Simulation summary

| formula | symmetry | system | theory | remark | result | lab value |
|---|---|---|---|---|---|---|
| tetragonal CsNaTe | P4/nmm, tetragonal | point defect V_Cs | r2SCAN+rVV10 with HSE06 band edges | further charges may be stable | (0/-1) thermodynamic transition level above the valence band edge 0.55 eV; (0/-1) thermodynamic transition level below the conduction band edge 2.35 eV | - |
| ThVO4Cl | C2/m | - | r2SCAN shifted to the HSE06 gap | - | refractive index in the long-wavelength limit 2.00; ion-clamped dielectric constant 4.01; real part of the complex refractive index at 589 nm 2.06; long-wavelength refractive-index anisotropy 0.162; birefringence at 589 nm 0.181; Abbe number 25 | - |
| cubic MgIrPdSn | F-43m, cubic | - | r2SCAN | elastically unstable | C11 154 GPa; C12 160 GPa; C44 84.3 GPa | - |
| monoclinic Nb2WSe2S4 | Cm, monoclinic | - | r2SCAN+rVV10 | - | C44 10.4 GPa; C55 10.3 GPa; C66 68.9 GPa; C15 -0.9 GPa; C25 0.9 GPa; C35 -0.2 GPa | - |
| delafossite silver indium oxide | R-3m, rhombohedral | - | DD-r2SCANH with spin-orbit coupling | - | calculated band-gap energy 2.2 eV | band gap = 2.0 eV |
| W2TiSi2C5 | R3m | +1% uniaxial strain along [0001] | HSE06 | - | average volume per atom 12 Å3/atom | - |
| monoclinic SrRh3As2 | C2/m, monoclinic | - | r2SCAN | - | PDOS(E_F) of strontium 4d orbitals per eV per atom of Sr 0.21; PDOS(E_F) of rhodium 4d orbitals per eV per atom of Rh 0.54; PDOS(E_F) of arsenic 4s orbitals per eV per atom of As 0.020; PDOS(E_F) of arsenic 4p orbitals per eV per atom of As 0.26 | - |
| orthorhombic Fe3Pt4In | Pmmm, orthorhombic | on the lattice of Fe3Pt4Al | HSE06 | - | average DOS within approximately ±0.2 eV of the Fermi level 0.265 states/eV per atom; spin polarization near the Fermi level -29.15 %; largest local spin magnetic moment μ_spin 3.489 μB | - |
| Al2SiO4F2 | Pnma | neutral O vacancy, site 4c at 0.03 0.25 0.3, O-rich | r2SCAN | - | formation energy E_f 6.9 eV | - |
| K3Mo10O30 | C2/m | - | BEEF-vdW | - | average volume per atom 15 Å3/atom | volume = 14.08 Å³/atom (diffraction) |
| stannite Cu2HgSnTe4 | - | point defect F_i | a hydrogen-like model (on r2SCAN's band mass) | a hydrogen-like estimate | acceptor CTL w.r.t. VBM 0.06 eV; depth of the defect's deepest level from the nearer band edge 0.06 eV | - |
| gallium nitride (GaN) | - | Mg_Ga-V_Ga complex | r2SCAN | the host may rearrange around Mg_Ga–v_Ga(+1); the host may rearrange around Mg_Ga–v_Ga(0); Mg_Ga–v_Ga can rearrange into a lower defect | (+1/0) thermodynamic transition level above the valence band edge 0.35 eV | - |
| In2VCl5 | Imm2 | - | r2SCAN+U+rVV10 shifted to the HSE06 gap | - | refractive index along the a axis at 589 nm 2.05; n (E ∥ b, λ = 589 nm) 2.08; refractive index along the c axis at 589 nm 2.04 | - |
| orthorhombic La2TaNbO8 | Pnc2, orthorhombic | at 12 GPa | TPSS | - | m_e* 2.43 m0 | - |
| monoclinic RbBeAs | C2/m, monoclinic | - | r2SCAN+rVV10 | - | formation energy relative to the convex hull 0.0 meV per atom; cohesive energy of the solid 3.15 eV atom⁻¹; ρ_calc 3.61 g cm⁻³ | - |
| CuCd2GaSe4 | I-4 | -3.6% biaxial strain in the (110) plane | DD-r2SCANH | - | calculated E_g^dir 1.224 eV | - |